{"formula": "rhombohedral BaPd6Al12", "sg": "R-3m", "xc": "DFT-r2SCAN", "formation energy per atom [eV per atom]": -0.64}
{"formula": "Ni2TaAl", "sg": "Fm-3m", "xc": "BEEF-vdW, with its ensemble's spread", "formation energy per atom [eV per atom]": -0.46}
{"formula": "trigonal SrMg2N2", "sg": "P-3m1", "xc": "DFT-HSE06", "formation energy per atom [eV per atom]": -0.71}
{"formula": "monoclinic MoTcO5", "sg": "C2/c", "xc": "DFT-r2SCAN", "formation energy per atom [eV per atom]": -1.82}
{"formula": "tetragonal W5TaNi2", "sg": "P-4m2", "xc": "PET-OMat-S (machine-learned potential)", "formation energy per atom [eV per atom]": 0.10}
{"formula": "tetragonal CoRuGa2", "sg": "P4/mmm", "xc": "DFT-r2SCAN", "formation energy per atom [eV per atom]": -0.27}
{"formula": "monoclinic CrUOSe2", "sg": "C2/m", "xc": "DFT-r2SCAN", "formation energy per atom [eV per atom]": -1.89}
{"formula": "orthorhombic Ag2ZnSnS3", "sg": "Ama2", "xc": "r2SCAN+rVV10", "formation energy per atom [eV per atom]": -0.46}
{"formula": "orthorhombic NbNi3", "sg": "Pmmn", "xc": "r2SCANh", "formation energy per atom [eV per atom]": -0.26, "measured": "formation enthalpy = -130 kJ/mol (by calorimetry)"}
{"formula": "tetragonal Mg9N2Te6", "sg": "P-4m2", "xc": "r2SCAN+rVV10", "formation energy per atom [eV per atom]": -0.93}
{"formula": "monoclinic Ag2MoI4O14", "sg": "C2/c", "xc": "PBE+D3", "formation energy per atom [eV per atom]": -0.60}
{"formula": "cubic Sr6SnO8", "sg": "Fm-3m", "xc": "DFT-r2SCAN", "formation energy per atom [eV per atom]": -2.79}